First-principles data

r2SCAN shifted to the HSE06 gap gives La<sub>3</sub>Ti<sub>2</sub>TaO<sub>11</sub> (space group Pmc2<sub>1</sub>, orthorhombic) a direct absorption edge (α = 1 μm⁻¹) of 4.61 eV, a calculated onset–gap separation (E<sub>onset</sub> − E<sub>gap</sub>) of 0.20 eV, a direct absorption edge (α = 10 μm⁻¹) of 5.15 eV, a direct optical absorption coefficient α at λ = 589 nm of 0.00 per μm and a limiting efficiency of a 0.5-micrometre-thick solar cell based on the direct absorption spectrum of 0.0 %. r2SCAN+SOC predicts that hole carriers in Ag<sub>2</sub>Al<sub>2</sub>Te<sub>3</sub>Se (space group C2, monoclinic) has a thermoelectric power (TEP) at 900 K with doping of 1e+18 per cubic centimetre of 671 μV K⁻¹, a thermoelectric power (TEP) at 900 K with doping of 1e+19 per cubic centimetre of 474 μV K⁻¹, a thermoelectric power (TEP) at 900 K with doping of 1e+20 per cubic centimetre of 287 μV K⁻¹ and a thermoelectric power (TEP) at 900 K with doping of 1e+21 per cubic centimetre of 131 μV K⁻¹. r2SCANh gives K2CdSnTeSeS2 (space group P1) an ε<sub>∞</sub> of 4.94, a frequency of the softest optical mode at the Brillouin-zone center of 40 cm^-1 and a frequency of the highest optical mode at the Γ point (LO–TO splitting included) of 357 cm^-1. r2SCAN predicts that Sc2NiAs2 (space group P63/mmc) has a Bader partial charge averaged over Sc sites of 1.65 e, a Bader partial charge averaged over Ni sites of -0.44 e and a Bader partial charge averaged over As sites of -1.43 e. r2SCAN predicts that NaLi<sub>2</sub>Cl<sub>3</sub> (space group I4/mmm, tetragonal) has an enthalpy of formation of -2.05 eV atom⁻¹. SevenNet-0 (machine-learned potential) gives FeCr<sub>2</sub>S<sub>4</sub> (space group C2/m, monoclinic) (-1.6% (001) biaxial strain) a softest optical mode frequency at q = 0 (negative if unstable) of 91.01 cm^-1. r2SCAN predicts that Ti<sub>5</sub>N<sub>3</sub>H<sub>2</sub> (space group R-3m, rhombohedral) has a plasma frequency ω<sub>p</sub> of 2.84 eV, an rms electron group velocity at E<sub>F</sub> of 2.44 ×10⁵ m/s, a product of electrical resistivity ρ and carrier mean free path λ of 16.2 ×10⁻¹⁶ Ω m², a lowest Drude plasma frequency of 2.69 eV, a largest principal plasma frequency of 2.91 eV and a resistivity–mean free path product along the best axis of 14.9 ×10⁻¹⁶ Ω m². r2SCAN+rVV10 with dielectric-dependent hybrid r2SCAN band edges gives CuAlSe<sub>2</sub>(110) [I-42d] covered by AlInP<sub>2</sub>(112) [P-4m2] [zincblende (110)], coincidence cell 2 (remark: not checked against measurements) a VBM of the film relative to the substrate of 0.02 eV and a CBM of the film relative to the substrate of -0.17 eV. r2SCAN predicts that KBaPdH<sub>3</sub> (space group P6<sub>3</sub>/mmc, hexagonal) has an effective mass of electrons of 0.73 m_0. r2SCAN+rVV10 gives MgAu<sub>4</sub>Bi<sub>5</sub> (space group C2/m, monoclinic) a closest Mg–Au contact distance of 2.76 Å and a closest Au–Bi contact distance of 2.77 Å. r2SCAN gives BaZn5 (space group Cmcm) a Ba-projected mean phonon frequency of 83 cm^-1 and a Zn-projected mean phonon frequency of 130 cm^-1. HSE06 predicts that CsCdCo<sub>2</sub>Cl<sub>8</sub> (space group P-1, triclinic) has a highest Co on-site moment magnitude within atom-centered spheres of 2.74 Bohr magnetons and a highest Cl on-site moment magnitude within atom-centered spheres of 0.18 Bohr magnetons. PBEsol+D3(BJ) predicts that Rb<sub>2</sub>SeF<sub>4</sub>Br<sub>2</sub> (space group I4/mmm, tetragonal) has a calculated band gap E<sub>g</sub> of 2.11 eV. r2SCAN gives Ca<sub>3</sub>La<sub>2</sub>Ru<sub>2</sub> (space group C2/m, monoclinic) an interband contribution to ε<sub>2</sub> at 3 eV of 11 and an interband contribution to ε<sub>2</sub> at 5 eV of 4.6. r2SCAN+rVV10 shifted to the HSE06 gap gives CsHgTaCl<sub>6</sub> (space group P312, trigonal) a n<sub>o</sub>(589 nm) of 2.94 and a refractive index at 589 nm for light polarized along c of 1.92. HSE06 gives Nb<sub>2</sub>SiTe<sub>4</sub> (space group P-1, triclinic) a calculated band gap E<sub>g</sub> of 0.37 eV. In experiments on Nb2SiTe4 (monoclinic layered, P21/c), the band gap is 0.39 eV (77 K, scanning tunnelling spectroscopy). HSE06 predicts that the In<sub>2</sub>S<sub>2</sub>Se(001) surface (space group C2/c, monoclinic) (film 14.9 angstroms in thickness) has an average distance from each atom to its closest neighbor of 2.553 Å, a film thickness measured between the outermost atomic centers of 12.37 Å and a minimum atomic pair distance r<sub>min</sub> of 2.446 Å. r2SCAN with HSE06 band edges predicts that an Al vacancy in In<sub>3</sub>AlO<sub>6</sub> (space group R-3, rhombohedral) (Wyckoff position 3a (0, 0, 0)) (remark: further charges may be stable) has a no. of unpaired electrons for defect charge +2 of 1, a no. of unpaired electrons for defect charge +1 of 0.00, a no. of unpaired electrons for defect charge 0 of 1, a no. of unpaired electrons for defect charge -2 of 1 and a no. of unpaired electrons for defect charge -3 of 0.00. r2SCAN+rVV10 predicts that SnO<sub>2</sub>(100) [P4<sub>2</sub>/mnm]/BaO(100) [Fm-3m] has a work of separation W<sub>sep</sub> of 0.618 J m-2, a d<sub>min</sub> (film–substrate) of 2.88 Å and a dipole-induced potential shift at the interface of 2.41 eV. r2SCAN+rVV10 predicts that the Ru(0001)–MgF<sub>2</sub>(110) (rutile type) interface has an interfacial separation of 2.16 Å. r2SCAN gives the (110) surface of CaIn (space group Pm-3m) (ending in CaIn over CaIn) a γ<sub>surf</sub> of 0.69 J m-2. r2SCAN gives Y2VMoSi2C (space group Cm) a 4d-projected electron count per Y site in the occupied bands of 2.1, a 3d-projected electron count per V site in the occupied bands of 3.9, a centre of gravity of the occupied V 3d states with respect to the Fermi energy of -1.79 eV, a 4d-projected electron count per Mo site in the occupied bands of 5.3, a centre of gravity of the occupied Mo 4d states with respect to the Fermi energy of -2.43 eV and a 3p-projected electron count per Si site in the occupied bands of 3.0. r2SCAN predicts that Nb<sub>2</sub>As (space group Pmma, orthorhombic) has a Nb-4d N(E<sub>F</sub>) per eV per Nb atom of 0.58, an As-4s N(E<sub>F</sub>) per eV per As atom of 0.011 and an As-4p N(E<sub>F</sub>) per eV per As atom of 0.069. r2SCAN predicts that SrIrInSn (space group R3m, rhombohedral) has a Sr-4d N(E<sub>F</sub>) per eV per Sr atom of 0.36, an Ir-5d N(E<sub>F</sub>) per eV per Ir atom of 0.51, an In-5s N(E<sub>F</sub>) per eV per In atom of 0.038, an In-5p N(E<sub>F</sub>) per eV per In atom of 0.40, a Sn-5s N(E<sub>F</sub>) per eV per Sn atom of 0.044 and a Sn-5p N(E<sub>F</sub>) per eV per Sn atom of 0.37. PET-MAD-S 1.6 (machine-learned potential) predicts that A15 V3Ga (space group Pm-3n) (-3% biaxial strain in the (001) plane) (remark: without LO-TO splitting) has a highest optical phonon frequency at Γ of 296 cm^-1. r2SCAN+rVV10 shifted to the HSE06 gap predicts that Ba<sub>2</sub>InUS<sub>6</sub> (space group P2<sub>1</sub>/c, monoclinic) has a refractive index n (λ → ∞) of 2.46, an ε<sub>∞</sub> of 6.05, a refractive index at a wavelength of 589 nm of 2.63, a Δn(λ → ∞) of 0.011, a birefringence at 589 nm of 0.014 and a direct absorption edge (α = 1 μm⁻¹) of 2.88 eV. r2SCAN gives Ir<sub>3</sub>Ga<sub>2</sub>Al (space group P4/mmm, tetragonal) a volume per atom of 13.7 Å3/atom. HSE06+SOC gives electrons in Hg3CdSe4 (space group Pmn21) a peak relaxation-time-normalized power factor at 300 K of 0.62 ×10¹⁰ W/(m K² s), a peak relaxation-time-normalized power factor at 600 K of 1.8 ×10¹⁰ W/(m K² s) and a peak relaxation-time-normalized power factor at 900 K of 3.7 ×10¹⁰ W/(m K² s). r2SCAN gives Sc<sub>5</sub>AsSe<sub>5</sub> (space group C2/m, monoclinic) an EFG V<sub>zz</sub> (As) of 2.06 ×10²¹ V/m², a quadrupole asymmetry parameter for arsenic of 0.46, an absolute value of eQV_zz/h at the arsenic nucleus of 15.5 MHz and a highest pure quadrupole resonance frequency of arsenic of 8.03 MHz. HSE06 gives BaMg<sub>2</sub>S<sub>3</sub> (space group Immm, orthorhombic) a calculated smallest valence-to-conduction band separation at the same k-point of 3.31 eV, a calculated fundamental gap including spin–orbit effects of 2.92 eV, a mass density of 3.39 g cm⁻³ and an E<sub>hull</sub> (compound itself excluded from the hull) of 25 meV atom⁻¹. r2SCAN with HSE06 band edges predicts that S vacancy in Sr2ZnS3 (space group Pnma) (site 4c at 0.37 0.25 0.57, in the growth that favours it most) (remark: further charges may be stable) has an energy of defect formation with the Fermi level at the gap centre of 1.45 eV. r2SCAN predicts that Y<sub>2</sub>Rh<sub>4</sub>Sn<sub>3</sub> (space group Cmce, orthorhombic) has a closest Rh–Sn contact distance of 2.62 Å and a closest Y–Rh contact distance of 2.89 Å.